First-principles data

formula  space group  system  functional  entropy at 298.15 K [J/(mol K)]  measured
ordered Si0.5Ge0.5  R-3m, #166  -  PET-OMAD-S (machine-learned potential)  25.97  -
wurtzite BeO  -  -  PBEsol  14.212  standard entropy = 13.77 J/(mol K) (alpha, 298.15 K)
SrZn5  P6/mmm, #191  -  PET-OMAD-S (machine-learned potential)  240.36  -
matlockite-type BaClF  P4/nmm, #129  -  PBEsol  106.95  -
wurtzite ZnSe  P63mc  -  PET-OMAD-S (machine-learned potential)  72.76  ZnSe (cubic, F-43m): standard entropy = 71.1 J/(mol K) (298 K)
beta-CuI  P63mc, #186  -  PBEsol  89.02  CuI (F-43m): standard entropy = 96.7 J/(mol K) (298 K)
hexagonal B2V  -  15 GPa  PET-OMAD-S (machine-learned potential)  28.716  B2V (P6/mmm) at ambient pressure: standard entropy = 30.12 J/(mol K) (298.15 K)
alpha-GeTe  R3m  -  PBEsol  89.00  standard entropy = 91.1 J/(mol K) (298 K)
hexagonal close-packed Ru  -  -  PBEsol  27.48  standard entropy = 6.839 cal/(mol K) (298.15 K)
CNTaTi  P4/mmm, #123  -  PET-OMAD-S (machine-learned potential)  76.08  -
PbS2Sn  R-3m, #166  -  PBEsol  172.48  -
delafossite AlCuO2  R-3m, #166  4 GPa  PET-OMAD-S (machine-learned potential)  65.48  AlCuO2 (R-3m) at ambient pressure: standard entropy = 16 cal/(mol K) (298 K)